Computed values

Q: What does DFT (PBE) give for orthorhombic NaAgTe in Pnma?
A: The ρ_calc is 5.54 g/cm3, the ΔE vs. competing phases is -39 meV/atom and the cohesive energy per atom is 2.56 eV/atom.

Task: estimate the r2SCAN meta-GGA result for tetragonal ThBe₂Ge₂ in I4/mmm.
Answer: ρ_calc 7.89 g/cm3, ΔE vs. competing phases 88 meV/atom, cohesive energy per atom 4.60 eV/atom and N(EF) 0.25 per eV per atom

Q: What does r2SCAN+D4 give for triclinic C₂NS₄ in P1 (NM calculation)?
A: The ρ_calc is 1.75 g/cm3.

Q: What does r2SCAN+rVV10 give for trigonal Eu(OH)Cl in P3m1?
A: The ρ_calc is 4.91 g/cm3, the ΔE vs. competing phases is 35 meV/atom and the cohesive energy per atom is 4.53 eV/atom.

Task: estimate the DFT (PBE) result for orthorhombic NbFeP in Pnma.
Answer: ρ_calc 7.79 g/cm3, ΔE vs. competing phases -129 meV/atom, cohesive energy per atom 6.04 eV/atom and N(EF) 0.29 per eV per atom

Q: What does DFT (PBEsol) give for zinc-blende GaAs in F-43m?
A: The ρ_calc is 5.296 g/cm3, the mean nearest-neighbour distance is 2.451 Å, the cell parameter a is 5.661 Å and the mean distance between the arsenic site and the 4 closest atoms is 2.451 Å.
Experiment gives GaAs (F-43m) a density of 5.32 g/cm³ (zincblende, 300 K) and a = 5.653 Å (cubic zinc blende, XRD peak at bulk reference position).

Task: estimate the r2SCAN+rVV10 result for orthorhombic NaIn₄Br₅ in Immm.
Answer: ρ_calc 4.81 g/cm3, ΔE vs. competing phases 18 meV/atom and cohesive energy per atom 2.85 eV/atom

Task: estimate the r2SCAN meta-GGA result for monoclinic PbCu₂O₂ in C2/c.
Answer: ρ_calc 8.09 g/cm3, ΔE vs. competing phases 9 meV/atom and cohesive energy per atom 4.05 eV/atom

Q: What does r2SCAN meta-GGA give for triclinic PbPdF₈ in P1̄?
A: The ρ_calc is 5.75 g/cm3, the ΔE vs. competing phases is 15 meV/atom and the cohesive energy per atom is 3.09 eV/atom.

Q: What does DFT (PBEsol) give for tetragonal TaMo in P4/mmm (3/3 superlattice)?
A: The ρ_calc is 14.04 g/cm3, the mean nearest-neighbour distance is 2.756 Å, the cell parameter a is 3.187 Å, the c is 9.676 Å, the mean interatomic distance between molybdenum and its 8 nearest neighbouring atoms is 2.740 Å and the mean interatomic distance between tantalum and its 8 nearest neighbouring atoms is 2.803 Å.

Q: What does r2SCAN meta-GGA give for Gd6FeTe2 in P-62m?
A: The ρ_calc is 8.30 g/cm3, the ΔE vs. competing phases is 11 meV/atom, the cohesive energy per atom is 4.40 eV/atom and the N(EF) is 0.61 per eV per atom.

Q: What does r2SCAN+rVV10 give for chalcopyrite lithium aluminum ditelluride?
A: The ρ_calc is 4.03 g/cm3, the ΔE vs. competing phases is -56 meV/atom and the cohesive energy per atom is 3.41 eV/atom.